Computed values

With r2SCAN, quasi-harmonic to first order, at constant pressure, with the electrons' part, if any, we obtain for Ga3Al3O8 (Cm) a heat capacity at constant pressure at 300 K by r2SCAN of 246 J/(mol K).
With r2SCAN, quasi-harmonic to first order, at constant pressure, with the electrons' part, if any, we obtain for Os7RhSi8 (R3) a heat capacity at constant pressure at 300 K by r2SCAN of 354 J/(mol K).
With r2SCAN, quasi-harmonic to first order, at constant pressure, with the electrons' part, if any, we obtain for HfB$_2$O$_5$ (P2$_1$/c) a heat capacity at constant pressure at 300 K by r2SCAN of 110.4 J/(mol K).
Calculations on Nb$_3$S$_2$ (I4/mmm) with r2SCAN+rVV10, quasi-harmonic to first order, at constant pressure, with the electrons' part, if any yield a heat capacity at constant pressure at 300 K by r2SCAN of 115.5 J/(mol K).
Calculations on TaRuSb (F-43m) with r2SCAN, quasi-harmonic to first order, at constant pressure, with the electrons' part, if any yield a heat capacity at constant pressure at 300 K by r2SCAN of 71.1 J/(mol K).
Calculations on β-cadmium diphosphide (CdP2) with r2SCAN, quasi-harmonic to first order, at constant pressure, with the electrons' part, if any yield a heat capacity at constant pressure at 300 K by r2SCAN of 66.0 J/(mol K). Measurements on it find a heat capacity of 68.19 J/(mol K) (300 K).
Calculations on Y$_3$Ni$_4$Ga$_4$ (I-43m) with r2SCAN, quasi-harmonic to first order, at constant pressure, with the electrons' part, if any yield a heat capacity at constant pressure at 300 K by r2SCAN of 267 J/(mol K).
With r2SCAN, quasi-harmonic to first order, at constant pressure, with the electrons' part, if any, we obtain for chalcopyrite copper gallium telluride (CuGaTe2) (I-42d) a heat capacity at constant pressure at 300 K by r2SCAN of 97.2 J/(mol K).
Calculations on InSnO$_2$ (R-3m) with r2SCAN+rVV10, quasi-harmonic to first order, at constant pressure, with the electrons' part, if any yield a heat capacity at constant pressure at 300 K by r2SCAN of 86.4 J/(mol K).
With r2SCAN+rVV10, quasi-harmonic to first order, at constant pressure, with the electrons' part, if any, we obtain for Bi2In4S9 (P21/m) a heat capacity at constant pressure at 300 K by r2SCAN of 348 J/(mol K).
With r2SCAN, quasi-harmonic to first order, at constant pressure, with the electrons' part, if any, we obtain for Sc$_2$PS (R-3m) a heat capacity at constant pressure at 300 K by r2SCAN of 91.2 J/(mol K).
Calculations on chalcopyrite magnesium silicon arsenide (MgSiAs2) with r2SCAN, quasi-harmonic to first order, at constant pressure, with the electrons' part, if any yield a heat capacity at constant pressure at 300 K by r2SCAN of 88.8 J/(mol K).